## Ce3Pd20Si6 (Fm-3m, at low temperature)
Measured results
magnetic order: antiferromagnetic

## CeNi9Ge4 (I4/mcm, down to 0.08 K, by specific heat and magnetic susceptibility, on a polycrystal)
Measured results
magnetic order: none

## Ba2ErSbO6 (Fm-3m, down to 0.07 K, by neutron scattering and bulk measurements)
Measured results
magnetic order: none

## NdCuSn (P63mc, with k = (0, 3/8, 0), by neutron diffraction, on a powder, at low temperature)
Measured results
magnetic order: antiferromagnetic

## Mn3GaC (Pm-3m, with k = (1/2, 1/2, 1/2))
Measured results
magnetic order: antiferromagnetic